Calculated properties

triclinic Co₃Ca₄C₅ (space group P1̄) by r2SCAN => electrons per atom (filled shells, Co 3d) 7.8, band centre from the valence band top (filled shells, Co 3d) -2.03 eV, electrons per atom (filled shells, C 2p) 3.5, band centre from the valence band top (filled shells, C 2p) -4.44 eV
monoclinic AlRb₃O₃ (space group C2/m), T = 300 K by r2SCAN => isochoric heat capacity 1.79 MJ/(m³ K), cubic forces at classical thermal displacements percent of harmonic 19
monoclinic HgPbBr₄ (space group C2/m) by r²SCAN+rVV10 => energy above hull 46 meV/atom, cohesive energy 2.38 eV/atom, density 6.23 g/cm³, formation energy with spin-orbit coupling -0.701 eV/atom
Mg15BeO16 (space group P42/nmc) by r²SCAN0 => volume 13 Å³/atom
wolframite-type scandium tantalate by r2SCAN => lattice thermal conductivity along a at 300 K by the Boltzmann equation in r2SCAN 9.74 W/(m K), lattice thermal conductivity along b at 300 K by the Boltzmann equation in r2SCAN 6.75 W/(m K), lattice thermal conductivity along c at 300 K by the Boltzmann equation in r2SCAN 11.86 W/(m K), free path beyond which half of the heat is carried at 300 K by the Boltzmann equation in r2SCAN 41.7 nm, mean lattice thermal conductivity with one isotope of each element at 300 K by the Boltzmann equation in r2SCAN 9.46 W/(m K), share of the heat-carrying phonons' scattering that is by four-phonon collisions at 300 K by the Boltzmann equation in r2SCAN 3.0 %
tetragonal AgNi₃Sr₂Sb₄ (space group P4̄m2) by r2SCAN => elastic constant (C11) 116 GPa, elastic constant (C12) 54.7 GPa, elastic constant (C13) 59.7 GPa, elastic constant (C33) 121 GPa, elastic constant (C44) 31.8 GPa, elastic constant (C66) 32.0 GPa
orthorhombic V₂CuBaO₇ (space group Pnma), T = 600 K by r2SCAN => median speed (heat carriers along the best direction) 2.2 km/s, median lifetime (heat carriers along the best direction) 1.9 ps
orthorhombic CaIn₂O₄ (calcium indate) (space group Cmcm) by r²SCAN+D3(BJ)-ATM => calculated smallest direct gap 2.462 eV; vs expt.: CaIn2O4 (orthorhombic, Pnma): band gap 3.88 eV (powder, diffuse reflectance)